Calculated properties

## Li4MoTc2O12 (Pnma)
HSE results
theoretical smallest direct gap: 3.54 eV

## IrTeI (P6_3mc)
HSE results
theoretical smallest direct gap: 1.82 eV

## Ta2O5 (I4_1/amd)
HSE results
theoretical smallest direct gap: 4.31 eV
measured: Ta2O5 (Amm2): band gap 4.0 eV (powder, diffuse reflectance)

## Rb2Li3GaO4 (Ibam)
HSE results
theoretical smallest direct gap: 5.45 eV

## Cs2CuNbSe4 (Fddd)
HSE results
theoretical smallest direct gap: 2.54 eV

## Lu2O2IBr (Pmm2)
HSE results
theoretical smallest direct gap: 4.38 eV

## CaO2 (I4/mmm)
HSE results
theoretical smallest direct gap: 5.05 eV

## Lu7Sc5O18 (P2_1/c)
HSE results
theoretical smallest direct gap: 6.51 eV
ρ: 7.92 g cm⁻³
decomposition energy (negative if stable): 68 meV/atom

## orthorhombic ZnGeN2 (Pna2_1)
r²SCAN results
theoretical smallest direct gap: 2.30 eV
measured: band gap 3.4 eV (direct)

## InSiTe3 (P-31m)
HSE results
theoretical smallest direct gap: 1.25 eV

## Ta3N5 (Cmcm)
HSE results
theoretical smallest direct gap: 2.48 eV

## GeAsS (C2/m)
HSE results
theoretical smallest direct gap: 0.95 eV

## La2SiN3H (Immm)
r²SCAN results
theoretical smallest direct gap: 2.04 eV

## Li3RuO4 (P4_122)
HSE results
theoretical smallest direct gap: 2.88 eV

## SbSF (P21)
HSE results
theoretical smallest direct gap: 2.02 eV

## CuBe2BS4 (I-4)
HSE results
theoretical smallest direct gap: 3.05 eV
ρ: 3.21 g cm⁻³
decomposition energy (negative if stable): 43 meV/atom

## double perovskite Ba2CdTeO6
HSE results
theoretical smallest direct gap: 2.97 eV
ρ: 6.94 g cm⁻³
decomposition energy (negative if stable): -59 meV/atom
measured: Ba2CdTeO6 (I4/m): band gap 3.3 eV (powder, diffuse reflectance)

## AgAlS2 (Pmc2_1)
HSE results
theoretical smallest direct gap: 2.85 eV
ρ: 3.86 g cm⁻³
decomposition energy (negative if stable): 18 meV/atom
measured: AgAlS2 (I-42d): band gap 3.13 eV (single crystal, room-temperature gap); AgAlS2 (chalcopyrite, I-42d): density 3.94 g/cm³

## VOF3 (I-4)
r²SCAN results
theoretical smallest direct gap: 3.61 eV

## ZnAl2SnAs4 (I-4)
HSE results
theoretical smallest direct gap: 1.50 eV

## NaAsSe2 (Cc)
HSE results
theoretical smallest direct gap: 1.82 eV
measured: NaAsSe2 (gamma, monoclinic Pc): band gap 1.87 eV (powder, 300 K, diffuse reflectance)

## PbCoF6 (R-3)
r2SCAN+U results
theoretical smallest direct gap: 1.17 eV

## CuHgSCl (Pmma)
HSE results
theoretical smallest direct gap: 2.17 eV

## HgI (R-3m)
HSE06+D3 results
theoretical smallest direct gap: 3.09 eV
ρ: 6.56 g cm⁻³
measured: HgI (tetragonal, I4/mmm): density 7.7 g/cm³